First-principles data

Q: What does PBE give for Nb₂BN [Cmcm]?
A: The crystal density is 7.86 g/cm^3, the energy above the convex hull of competing phases is 17 meV per atom, the cohesive energy E_c is 7.33 eV/atom and the Fermi-level density of states is 0.28 per eV per atom.
Experiment gives it a density of 7.85 g/cm³ (orthorhombic, powder, X-ray density, nitrogen-deficient Nb2BN(1-x), X-ray diffraction).

Q: What does r²SCAN give for MoSi2-type CuHf₂ [I4/mmm] (remark: doubtful: it includes the strain energy of another functional's geometry)?
A: The E_form is -0.1 eV/atom.

Task: estimate the HSE06 result for defect chalcopyrite Ga₂MnSe₄.
Answer: computed bandgap energy 2.7 eV
Experiment gives it an optical gap of 2.5 eV (at 298 K, from a Tauc plot of absorption, on a single crystal).

Q: What does HSE06 give for GaAuZr [F-43m]?
A: The computed min. direct gap is 1.01 eV.

Task: estimate the r²SCAN+U+V result for K2Ni2CoF9 [P3m1] (element: Co).
Answer: mean r2SCAN linear-response U 4.77 eV and average intersite interaction V with the ligands from r2SCAN linear-response theory 0.72 eV

Task: estimate the HSE06@PBE result for Al₂PAs [R3m] (-1% [1-100] uniaxial strain).
Answer: computed minimum direct energy gap 2.956 eV

Task: estimate the r²SCAN+U+rVV10 result for FePb₂O₃Br [P4/nmm].
Answer: E_form -1.3 eV/atom

Task: estimate the r²SCAN result for ZnGeO₃ [Pmma].
Answer: crystal density 5.22 g/cm^3, energy above the convex hull of competing phases 88 meV per atom and cohesive energy E_c 4.46 eV/atom

Task: estimate the r²SCAN result for GaAs doped to 10^16.4 cm⁻³ with germanium, grown at 900 °C in 10^−3.5 bar of hydrogen with the anion chemical potential a fraction 0 of the way from the anion-poor to the anion-rich limit, and subsequently annealed at 350 °C.
Answer: log10 dopant solubility [cm^-3] 20.35 and dopant supersaturation -1.40 eV

Task: estimate the PBE result for a sheet of NbOS.
Answer: N(E) within ~0.2 eV of E_F 1.193 states/eV per atom

Task: estimate the PET-OMAD-S (machine-learned potential) result for RhCuO₂ [C2/m].
Answer: bulk modulus B_0 178 GPa

Q: What does r²SCAN+U give for Co₂Rb₅O₇ [Fmm2]?
A: The E_form is -1.3 eV/atom.

Task: estimate the r²SCAN result for Pt4Sn6Bi3Sb3 [R3].
Answer: crystal density 9.53 g/cm^3, energy above the convex hull of competing phases 35 meV per atom, cohesive energy E_c 3.87 eV/atom and Fermi-level density of states 0.32 per eV per atom

Q: What does HSE06 give for thiogallate-type Al₂CdS₄?
A: The computed min. direct gap is 4.08 eV.
In the lab, it shows a band gap of 3.82 eV (single crystal, 295 K, transmittance and reflectance).

Q: What does r²SCAN, of the electrons alone give for ScTeCl [Pmmn]?
A: The birefringence is 1.033 and the n is 2.624.

Q: What does r²SCAN give for AlW₂Ti [P4/mmm]?
A: The lowest optical phonon frequency at Γ (imaginary shown as negative) is 131.5 cm-1, the ρ_ph(300 K) in the ab plane is 33.33 μΩ-cm, the ρ_c (phonon-limited, 300 K) is 8.935 μΩ-cm, the electron-phonon coupling strength λ is 0.390 and the electronic mean free path ℓ at 300 K is 5.981 nm.